DFT (r2SCAN) gives Sc2Co2Zn [Immm] a single-crystal elastic constant C11 of 175 GPa, a single-crystal elastic constant C12 of 90.4 GPa, a single-crystal elastic constant C13 of 78.2 GPa, a single-crystal elastic constant C22 of 188 GPa, a single-crystal elastic constant C23 of 64.5 GPa and a single-crystal elastic constant C33 of 167 GPa. DFT (r2SCAN) gives Sr2P4O12·6H2O [P-1] a single-crystal elastic constant C45 of 1.3 GPa, a single-crystal elastic constant C46 of 2.1 GPa and a single-crystal elastic constant C56 of -3.0 GPa. r2SCAN+rVV10 gives La4RhSe2S [P2/m] a single-crystal elastic constant C46 of 13.8 GPa. DFT (r2SCAN) gives Sc2ZrFe9 [R-3m] a single-crystal elastic constant C11 of 235 GPa, a single-crystal elastic constant C12 of 80.3 GPa, a single-crystal elastic constant C13 of 74.3 GPa, a single-crystal elastic constant C33 of 254 GPa, a single-crystal elastic constant C44 of 68.3 GPa and a single-crystal elastic constant C14 of 8.0 GPa. r2SCAN+rVV10 gives CaLaSb4 [Cmmm] a single-crystal elastic constant C11 of 91.5 GPa, a single-crystal elastic constant C12 of 25.0 GPa, a single-crystal elastic constant C13 of 33.8 GPa, a single-crystal elastic constant C22 of 107 GPa, a single-crystal elastic constant C23 of 30.7 GPa and a single-crystal elastic constant C33 of 93.0 GPa. DFT (r2SCAN) gives CaPtCu4 [P-6m2] a single-crystal elastic constant C11 of 171 GPa, a single-crystal elastic constant C12 of 82.9 GPa, a single-crystal elastic constant C13 of 88.5 GPa, a single-crystal elastic constant C33 of 234 GPa and a single-crystal elastic constant C44 of 49.6 GPa. DFT (r2SCAN) predicts that Y4Al4O11 [P1] has a single-crystal elastic constant C24 of 2.8 GPa, a single-crystal elastic constant C25 of -0.1 GPa, a single-crystal elastic constant C26 of 13.4 GPa, a single-crystal elastic constant C34 of 2.9 GPa, a single-crystal elastic constant C35 of -1.2 GPa and a single-crystal elastic constant C36 of 6.5 GPa. DFT (r2SCAN) predicts that ScCu6Zn6 [Immm] has a single-crystal elastic constant C11 of 187 GPa, a single-crystal elastic constant C12 of 83.0 GPa, a single-crystal elastic constant C13 of 82.8 GPa, a single-crystal elastic constant C22 of 228 GPa, a single-crystal elastic constant C23 of 65.6 GPa and a single-crystal elastic constant C33 of 215 GPa. DFT (r2SCAN) gives LaMg2Pd [Cmcm] a single-crystal elastic constant C11 of 76.5 GPa, a single-crystal elastic constant C12 of 42.7 GPa, a single-crystal elastic constant C13 of 52.2 GPa, a single-crystal elastic constant C22 of 102 GPa, a single-crystal elastic constant C23 of 32.2 GPa and a single-crystal elastic constant C33 of 75.3 GPa. DFT (r2SCAN) predicts that CaPtAuGe2 [P4/nmm] has a single-crystal elastic constant C11 of 151 GPa, a single-crystal elastic constant C12 of 61.1 GPa, a single-crystal elastic constant C13 of 94.2 GPa, a single-crystal elastic constant C33 of 155 GPa, a single-crystal elastic constant C44 of 25.6 GPa and a single-crystal elastic constant C66 of 13.4 GPa. r2SCAN+rVV10 gives CrGeS3 [R-3] a single-crystal elastic constant C15 of -5.1 GPa. DFT (r2SCAN) gives Ti4CoZn3 [P4/mmm] a single-crystal elastic constant C11 of 175 GPa, a single-crystal elastic constant C12 of 72.5 GPa, a single-crystal elastic constant C13 of 124 GPa, a single-crystal elastic constant C33 of 123 GPa, a single-crystal elastic constant C44 of 109 GPa and a single-crystal elastic constant C66 of 79.3 GPa. r2SCAN+rVV10 predicts that C12H30O24Sm2 [P-1] has a single-crystal elastic constant C44 of 10.0 GPa, a single-crystal elastic constant C55 of 13.4 GPa, a single-crystal elastic constant C66 of 9.2 GPa, a single-crystal elastic constant C14 of -2.6 GPa, a single-crystal elastic constant C15 of -6.1 GPa and a single-crystal elastic constant C16 of 6.5 GPa. DFT (r2SCAN) predicts that Ca2PdCuSb2 [P-6m2] has a single-crystal elastic constant C11 of 133 GPa, a single-crystal elastic constant C12 of 72.4 GPa, a single-crystal elastic constant C13 of 26.7 GPa, a single-crystal elastic constant C33 of 68.0 GPa and a single-crystal elastic constant C44 of 25.1 GPa. Experiment gives Pb (Fm-3m) a C11 of 49.5 GPa (at room temperature, on a single crystal), a C12 of 41 GPa (fcc, single crystal) and a C44 of 14.9 GPa (single crystal, 298 K, adiabatic). DFT (r2SCAN) predicts that fcc Pb has a single-crystal elastic constant C11 of 51.2 GPa, a single-crystal elastic constant C12 of 40.6 GPa and a single-crystal elastic constant C44 of 16.9 GPa. r2SCAN+U predicts that Rb7EuFe6O2(PO4)8 [P-1] has a single-crystal elastic constant C45 of -2.5 GPa, a single-crystal elastic constant C46 of 5.3 GPa and a single-crystal elastic constant C56 of 2.2 GPa. DFT (r2SCAN) predicts that AgZn3Ga [Cmcm] has a single-crystal elastic constant C44 of 39.6 GPa, a single-crystal elastic constant C55 of 29.7 GPa and a single-crystal elastic constant C66 of 55.0 GPa. r2SCAN+rVV10 gives W3MoTe6Se2 [P-6m2] a single-crystal elastic constant C11 of 151 GPa, a single-crystal elastic constant C12 of 29.5 GPa, a single-crystal elastic constant C13 of 11.4 GPa, a single-crystal elastic constant C33 of 45.7 GPa and a single-crystal elastic constant C44 of 17.9 GPa. r2SCAN+rVV10 gives C16H24Br2O8 [P-1] a single-crystal elastic constant C24 of 0.7 GPa, a single-crystal elastic constant C25 of -5.5 GPa, a single-crystal elastic constant C26 of 2.0 GPa, a single-crystal elastic constant C34 of -1.9 GPa, a single-crystal elastic constant C35 of 2.1 GPa and a single-crystal elastic constant C36 of -4.9 GPa. r2SCAN+rVV10 predicts that Y4GeSbTe2 [P2/m] has a single-crystal elastic constant C44 of 56.4 GPa, a single-crystal elastic constant C55 of 53.9 GPa, a single-crystal elastic constant C66 of 44.0 GPa, a single-crystal elastic constant C15 of -16.9 GPa, a single-crystal elastic constant C25 of 19.0 GPa and a single-crystal elastic constant C35 of 0.6 GPa. r2SCAN+U gives Fe3NbV2(PO4)6 [R3] a single-crystal elastic constant C15 of -2.1 GPa. DFT (r2SCAN) predicts that Ba3Lu4O9 [R32] has a single-crystal elastic constant C11 of 210 GPa, a single-crystal elastic constant C12 of 85.3 GPa, a single-crystal elastic constant C13 of 58.3 GPa, a single-crystal elastic constant C33 of 235 GPa, a single-crystal elastic constant C44 of 44.9 GPa and a single-crystal elastic constant C14 of -6.5 GPa. DFT (r2SCAN) predicts that NbMoC [Fdd2] has a single-crystal elastic constant C44 of 132 GPa, a single-crystal elastic constant C55 of 132 GPa and a single-crystal elastic constant C66 of 173 GPa. r2SCAN+U predicts that In3CrF6 [R-3] has a single-crystal elastic constant C15 of 3.0 GPa.